Within r2SCAN meta-GGA, GeSiON₂ in Cm is found to have an incompressibility of 118 GPa.
V₃Ta₂NbC₆ in P3̄m1 was studied in PET-OMAD-S (machine-learned potential), where its incompressibility equals 293 GPa.
Pd₉Si₂ in Pnma was studied in DFT (PBEsol), where its incompressibility equals 196 GPa.
NaCeSe₂ in R3̄m was studied in r2SCAN+rVV10, where its incompressibility equals 39 GPa.
Within r2SCAN meta-GGA, Ba₇In₁₃ in P3̄m1 is found to have an incompressibility of 35 GPa.
Within r2SCAN meta-GGA, Pd6Cu5Zn in Cmmm is found to have an incompressibility of 172 GPa.
Within BLYP, o-Fe₇C₃ in Pnma is found to have an incompressibility of 199 GPa. Experimentally, Fe7C3 (hexagonal, ferromagnetic, P63mc) has a bulk modulus of 186 GPa (300 K, powder XRD in diamond-anvil cell).
Within r2SCAN meta-GGA, BiMgO(AsO₄) in P1̄ is found to have an incompressibility of 70 GPa.
Within r2SCAN meta-GGA, Nb₃Fe₈Zn in P3m1 is found to have an incompressibility of 158 GPa.
Within r2SCAN meta-GGA, KBa₂Bi₃O₉ in P3̄m1 is found to have an incompressibility of 121 GPa.
Ag₃NiF₆ in P2₁/c was studied in r2SCAN+U, where its incompressibility equals 77 GPa.
Ni₄IrCu in C2/m was studied in r2SCAN meta-GGA, where its incompressibility equals 227 GPa.
Within r2SCAN meta-GGA, γ-Y₂Si₂O₇ in P2₁/c is found to have an incompressibility of 143 GPa. As measured, Y2Si2O7 (P21/c) has a bulk modulus of 112 GPa (γ, ceramic).
Within r2SCAN+D4, AuGa2 in Fm-3m is found to have an incompressibility of 95 GPa.
CuNiSe₂ in P1̄ was studied in r2SCAN meta-GGA, where its incompressibility equals 64 GPa.
Within r2SCAN meta-GGA, Hf₆AuAl₂ in P6̄2m is found to have an incompressibility of 128 GPa.
Sc₃Ni₂Os₄ in Cmcm was studied in r2SCAN meta-GGA, where its incompressibility equals 211 GPa.
ordered Sr₂Ir₂Al₀.₅Ga₀.₅Si in I4mm was studied in PET-MAD-S 1.6 (machine-learned potential), where its incompressibility equals 54 GPa.
Ti₃Mn₂Ga in P4/mmm was studied in r2SCAN meta-GGA, where its incompressibility equals 166 GPa.
Within r2SCAN+D4, HfS3 in P21/m is found to have an incompressibility of 41 GPa.
Within r2SCAN meta-GGA, ErNiAl in P6̄2m is found to have an incompressibility of 105 GPa.
ZrNi₆Ga₆ in Immm was studied in r2SCAN meta-GGA, where its incompressibility equals 162 GPa.
InCrS3 in Cmc21 was studied in r2SCAN+rVV10, where its incompressibility equals 48 GPa.
Within r2SCAN meta-GGA, Zr3CN2 in P63/mmc is found to have an incompressibility of 252 GPa.
Cs₂AuPS₄ in Pbcm was studied in r2SCAN+rVV10, where its incompressibility equals 18 GPa.
V₃PtN in Pm3̄m was studied in BEEF-vdW, where its incompressibility equals 242 GPa.
GdMg3 in Fm-3m was studied in r2SCAN meta-GGA, where its incompressibility equals 41 GPa.
AlPd6Te in P4/mmm (on the lattice of ScPd6Te) was studied in r2SCAN meta-GGA, where its incompressibility equals 129 GPa.
Within r2SCAN meta-GGA, Ag₂ZnPdF₆ in P2₁/c is found to have an incompressibility of 68 GPa.
monoclinic ZrO₂ in P2₁/c was studied in revPBE, where its incompressibility equals 177 GPa. Experiment gives it a bulk modulus of 159 GPa (powder, 298 K, synchrotron X-ray diffraction under hydrostatic pressure).
TaMn₂FeC in P4/mmm was studied in r2SCAN meta-GGA, where its incompressibility equals 220 GPa.
Within r2SCAN meta-GGA, BaNi₄As₂ in R3̄m is found to have an incompressibility of 108 GPa.